Computed values

- Ga₂ZnPt₄Fe (space group P4/mmm): r²SCAN calculated electronic band gap 0.00 eV
- Ge₄Se₃S (space group P-1): HSE calculated electronic band gap 1.45 eV [expt.: GeS0.25Se0.75 (alloy, Pnma): band gap 1.27 eV (nanostructure, diffuse reflectance)]
- HfZrTi2Pd4Cu4Ga4 (space group I-42m), at 2.5 GPa: OFR2 calculated electronic band gap 0.00 eV
- C₆H₄Cl₃N (space group P2₁): HSE calculated electronic band gap 4.11 eV
- monoclinic GeP: LAK calculated electronic band gap 1.23 eV [expt.: band gap 0.9 eV]
- LaMnCuP2 (space group I-4m2): HSE calculated electronic band gap 0.00 eV
- KW₆O₂₂P₂ (space group Pm): r²SCAN+U calculated electronic band gap 0.00 eV
- Ga₃AsSb₂ (space group F222): HSE calculated electronic band gap 0.00 eV
- PdSr₂O₃ (space group Immm): LAK calculated electronic band gap 0.80 eV
- cubic elpasolite LaLiCs₂Br₆: HSE calculated electronic band gap 5.32 eV
- Ba2SrCaAg (space group P4/mmm): r²SCAN calculated electronic band gap 0.00 eV
- Pd₂La₂Ge₃ (space group Cmcm): r²SCAN calculated electronic band gap 0.00 eV
- NiCuF₆ (space group R-3): HSE calculated electronic band gap 1.47 eV
- Hf2SiP3 (space group P-4m2): r²SCAN calculated electronic band gap 0.00 eV
- KTaO3 (space group Pm-3m): G0W0 with spin-orbit coupling calculated electronic band gap 3.74 eV [expt.: band gap 3.5 eV (n-type)]
- KGeON (space group Pca2₁): HSE calculated electronic band gap 4.47 eV
- WCaO₄ (space group P2/c): SCAN calculated electronic band gap 3.89 eV
- ZrLi₂O₃ (space group Cmmm): SCAN0 calculated electronic band gap 6.31 eV [expt.: ZrLi2O3 (C2/c): smallest direct gap 5.5 eV (powder, UV-vis diffuse reflectance)]
- YLaRbKTe₃S (space group Pm): HSE calculated electronic band gap 2.23 eV
- SnNi₈Y₂Ge (space group Immm): GGA-PBEsol calculated electronic band gap 0.00 eV
- CrTi₃P₆O₂₄ (space group R3): HSE calculated electronic band gap 1.40 eV
- La₂Si₂O₇ (space group C2/m): MS1 calculated electronic band gap 5.19 eV
- 4H-ZnS (space group P6₃mc), at a pressure of 5 GPa: GW (G₀W₀@HSE06) calculated electronic band gap 4.17 eV [expt.: ZnS (4H, P63mc) at ambient pressure: band gap 3.85 eV]
- LiPbVCl6 (space group P312): HSE calculated electronic band gap 2.83 eV